Calculated properties

Task: estimate the r²SCAN+rVV10 result for TlHgAuTe2 (P2/c, #13).
Answer: mean atomic volume 31.4 Å^3/atom

Task: estimate the DFT-r2SCAN result for PbHgCd4O4(BO3)2 (Pnma).
Answer: mean atomic volume 12.9 Å^3/atom

Q: What does DFT-r2SCAN give for 3C-GaP?
A: The mean atomic volume is 20.2 Å^3/atom.
When it is measured, the volume is 20.24 Å³/atom (diffraction).

Q: What does DFT-r2SCAN give for monoclinic double perovskite Sr2ScNbO6?
A: The mean atomic volume is 13.1 Å^3/atom.

Task: estimate the r²SCANh result for SnTa2O6 (C2/c, #15).
Answer: mean atomic volume 12.9 Å^3/atom
When SnTa2O6 (Cc) is measured, the volume is 12.85 Å³/atom (diffraction).

Task: estimate the DFT-r2SCAN result for Ba3Ag4In2 (C2/m, #12).
Answer: mean atomic volume 30.8 Å^3/atom

Task: estimate the PET-MAD-S 1.6 (machine-learned potential) result for CsRb2BiF6 (R3, #146) (biaxially strained by +0.5% in the (0001) plane).
Answer: mean atomic volume 23.4 Å^3/atom

Q: What does rVV10 give for HfTiSe2Te2 (P3m1, #156) (biaxially strained by +2% in the (0001) plane)?
A: The mean atomic volume is 27.8 Å^3/atom.

Task: estimate the r²SCAN+D3(BJ) result for BaMgBiF (P4/nmm) (-1% biaxial strain in the (001) plane).
Answer: mean atomic volume 26.2 Å^3/atom

Q: What does DFT-r2SCAN give for Mn5Rh (Amm2, #38)?
A: The mean atomic volume is 14.3 Å^3/atom.

Q: What does DFT-PBEsol give for thortveitite-type In2Ge2O7 (C2/m) (+0.5% biaxial strain in the (001) plane)?
A: The mean atomic volume is 13.1 Å^3/atom.
In experiments on unstrained In2Ge2O7 (C2/m), the volume is 12.73 Å³/atom (300 K, diffraction).

Task: estimate the DFT-HSE06 result for ScCu4Zn (F-43m, #216).
Answer: mean atomic volume 14.0 Å^3/atom

Task: estimate the DFT-PBEsol result for KRhGeS4 (Imma, #74).
Answer: mean atomic volume 20.8 Å^3/atom

Q: What does r²SCAN+rVV10 give for Ba2SnSbSe5 (Cmc21, #36)?
A: The mean atomic volume is 30.4 Å^3/atom.

Task: estimate the DFT-HSE06 result for LaAuO2 (R-3m, #166) (biaxially strained by +0.5% in the (0001) plane).
Answer: mean atomic volume 19.5 Å^3/atom

Task: estimate the DFT-r2SCAN result for Ca2ZnGa4Al3 (P-4m2, #115).
Answer: mean atomic volume 19.7 Å^3/atom